{"compound": "vanadium diselenide (VSe2)", "space_group": "P-6m2", "method": "PBEsol+DMFT", "electronic heat capacity coefficient γ [mJ/(mol K²)]": 14.178}
{"compound": "VMnFeGa", "space_group": "F-43m", "method": "r2SCAN", "energy above hull [meV/atom]": 49, "cohesive energy [eV/atom]": 4.05, "states at Fermi level [per eV per atom]": 0.77, "unenhanced Sommerfeld coefficient [mJ/(mol K²)]": 7.28, "density [g/cm³]": 7.22}
{"compound": "La5Y3", "space_group": "Pmmm", "method": "r2SCAN", "energy above hull [meV/atom]": 34, "cohesive energy [eV/atom]": 3.97, "states at Fermi level [per eV per atom]": 1.28, "unenhanced Sommerfeld coefficient [mJ/(mol K²)]": 24.08, "density [g/cm³]": 5.49}
{"compound": "Hf2CoIr", "space_group": "P4/mmm", "method": "r2SCAN", "energy above hull [meV/atom]": 7, "cohesive energy [eV/atom]": 6.88, "states at Fermi level [per eV per atom]": 0.49, "unenhanced Sommerfeld coefficient [mJ/(mol K²)]": 4.64, "density [g/cm³]": 15.01, "formation energy with spin-orbit coupling [eV/atom]": -0.744}
{"compound": "La2NSe", "space_group": "R3m", "method": "r2SCAN", "energy above hull [meV/atom]": 65, "cohesive energy [eV/atom]": 5.63, "states at Fermi level [per eV per atom]": 0.26, "unenhanced Sommerfeld coefficient [mJ/(mol K²)]": 2.44, "density [g/cm³]": 6.60}
{"compound": "Hf6Ga2Al", "space_group": "P-62m", "method": "r2SCAN", "energy above hull [meV/atom]": 67, "cohesive energy [eV/atom]": 5.63, "states at Fermi level [per eV per atom]": 0.75, "unenhanced Sommerfeld coefficient [mJ/(mol K²)]": 16.02, "density [g/cm³]": 11.42, "formation energy with spin-orbit coupling [eV/atom]": -0.361}
{"compound": "PtVMoSe6", "space_group": "Cm", "method": "PBEsol+DMFT", "electronic heat capacity coefficient γ [mJ/(mol K²)]": 7.515}
{"compound": "iron carbide (Fe3C)", "space_group": "Pnma", "method": "PBEsol+DMFT", "electronic heat capacity coefficient γ [mJ/(mol K²)]": 33.560, "experimental value": "Sommerfeld coefficient 6.24 mJ/(mol K²)"}
{"compound": "Th5SbTe4", "space_group": "P4/mmm", "system": "element: Te", "method": "PBEsol, harmonic, at constant volume", "harmonic heat capacity at 298 K by PBEsol [J/(mol K)]": 244}
{"compound": "rubidium carbonate (Rb2CO3)", "space_group": "P2_1/c", "method": "r2SCAN", "vibrational entropy (50 K) [J/(mol K)]": 28.8, "vibrational entropy (100 K) [J/(mol K)]": 74.4, "vibrational entropy (200 K) [J/(mol K)]": 136.2, "vibrational entropy (298 K) [J/(mol K)]": 177.0, "vibrational entropy (600 K) [J/(mol K)]": 261.0, "vibrational entropy (1000 K) [J/(mol K)]": 330.6, "experimental value": "standard entropy 181.3 J/(mol K) (298.15 K, evaluated compilation)"}
{"compound": "Ti4Mn4Al", "space_group": "P3m1", "method": "r²SCAN+DMFT at 600 K with a fixed double counting", "magnetic ions' share of the states at the poorer edge of the gap by DMFT, taken as 0 if there is no gap or a wide band sets it [%]": 0.00, "electronic heat capacity coefficient by DMFT [mJ/(mol K²)]": 44.1}
{"compound": "Cu5ZnGa2", "space_group": "I4/mmm", "method": "r2SCAN", "energy above hull [meV/atom]": 61, "cohesive energy [eV/atom]": 3.39, "states at Fermi level [per eV per atom]": 0.24, "unenhanced Sommerfeld coefficient [mJ/(mol K²)]": 4.48, "density [g/cm³]": 8.66}
{"compound": "LiCa3Al6O12", "space_group": "P6_3mc", "method": "r²SCAN, quasi-harmonic to first order, at constant pressure, with the electrons' part, if any", "heat capacity at constant pressure at 300 K by r2SCAN [J/(mol K)]": 383}
{"compound": "Mg2InGa2", "space_group": "P4/mbm", "method": "r2SCAN", "energy above hull [meV/atom]": 66, "cohesive energy [eV/atom]": 2.39, "states at Fermi level [per eV per atom]": 0.34, "unenhanced Sommerfeld coefficient [mJ/(mol K²)]": 4.05, "density [g/cm³]": 4.99}
{"compound": "HgCd2SeS2", "space_group": "Cmc21", "method": "r²SCAN+rVV10", "vibrational entropy (50 K) [J/(mol K)]": 55.8, "vibrational entropy (100 K) [J/(mol K)]": 111.6, "vibrational entropy (200 K) [J/(mol K)]": 193.2, "vibrational entropy (298 K) [J/(mol K)]": 247.8, "vibrational entropy (600 K) [J/(mol K)]": 349.2, "vibrational entropy (1000 K) [J/(mol K)]": 425.4}
{"compound": "NaBaP3O9", "space_group": "P2_12_12_1", "method": "r2SCAN", "vibrational entropy (50 K) [J/(mol K)]": 25, "vibrational entropy (100 K) [J/(mol K)]": 78, "vibrational entropy (200 K) [J/(mol K)]": 178, "vibrational entropy (298 K) [J/(mol K)]": 260, "vibrational entropy (600 K) [J/(mol K)]": 447, "vibrational entropy (1000 K) [J/(mol K)]": 609}